* orthorhombic CsZnAuS₂ (Cmme): r²SCAN+rVV10 ΔE(VB1–VB2) 0.59 eV
* orthorhombic NaMgVO₄ (Cmcm): PET-OMAD-S (machine-learned potential) lowest optical-branch frequency at the BZ center (negative for an imaginary mode) 97.52 1/cm, direction-averaged lattice contribution to the thermal conductivity at 300 K 3.547 W m⁻¹ K⁻¹, isotopically pure lattice thermal conductivity κ_pure at 300 K, averaged over x, y and z 3.556 W m⁻¹ K⁻¹
* rhombohedral Ba₃Lu₄O₉ (R32), Ba 3d5/2 XPS peak: HSE06 core-level-to-VBM binding energy difference 773.73 eV
* monoclinic CaAgBiS₃ (P2₁/m): r2SCAN mean net atomic charge of Ag from Bader analysis 0.26 e, mean net atomic charge of Ca from Bader analysis 1.55 e, mean net atomic charge of Bi from Bader analysis 1.37 e, mean net atomic charge of S from Bader analysis -1.06 e
* orthorhombic AuAsS (Pca2₁): r²SCAN+SOC (remark: The undoped crystal's own electrons and holes change the coefficient by 10 μV/K or more up to 10¹⁸ per cm³ at 600 K and up to 10¹⁹ at 900 K, and the second set's often at heavier doping and lower temperature too. Those values hang on the gap, and on giving electrons and holes the same relaxation time. r2SCAN usually makes a gap too narrow. HSE06 gives these bands a gap of 0.84 eV) intrinsic carrier density at 300 K 9.7e+14 per cm³, intrinsic carrier density at 600 K 5e+17 per cm³, intrinsic carrier density at 900 K 5.8e+18 per cm³
* tetragonal Y₂ScPd (P4/mmm): r2SCAN ε_2^inter(3 eV) 7.4, ε_2^inter(5 eV) 6.2
* tetragonal K₂MgTe₄ (I4̄2d): r²SCAN+rVV10 net magnetic moment μ 0.00 Bohr magnetons per atom
* monoclinic C₂H₆Zn (P2₁/c): r²SCAN+D4 volume 9.2 Å³ per atom
* TaVRhIr (I-4m2): r2SCAN largest local spin moment inside an integration sphere 1.47 μ_B
* orthorhombic Sr₄BiSbO (Cmcm): r²SCAN+rVV10 electron effective mass along the a axis 0.19 m_e, electron effective mass along c 0.19 m_e, electron effective mass m_e* along the b direction 0.90 m_e
* 4H-silicon carbide, pair made of Si-site vanadium and Si-site Sc: r2SCAN lowest obtained energy ΔE_min at 4.36 Å defect spacing and charge 0, measured from the closest-pair configuration 0.47 eV
* Ag4Zn7Ga (P-3m1): r2SCAN real dielectric function ε_1(633 nm) -27, imaginary part of the dielectric function at 633 nm 18
* TaN(101̄0) (P6̄m2) on a MgO(100) substrate: r²SCAN+rVV10 (remark: this method failed a lab check: work of separation) work of separation W_sep 2.31 J/m²
* tetragonal TaRu₄Al₃ (P4/mmm): r2SCAN density 9.96 g/cm3, formation energy with respect to competing phases -6 meV atom⁻¹, cohesive energy 6.27 eV/atom, density of states at the Fermi level 0.49 per eV per atom
* tetragonal RhAg₈ (I4/mmm), V(Ag)[0] defect (next to 10 Ag and 2 Rh), 27-atom supercell: PBEsol near-Fermi-level density of states (DOS, window half-width ≈ 0.4 eV) 0.505 states/eV per atom
* Sr2Mg(BO3)2 (C2/m): an estimate of Ce³⁺'s light (r²SCAN+U ΔSCF and a learned potential's force constants, scaled to measurement) estimated Ce³⁺ 5d–4f photoluminescence (PL) energy 2.82 eV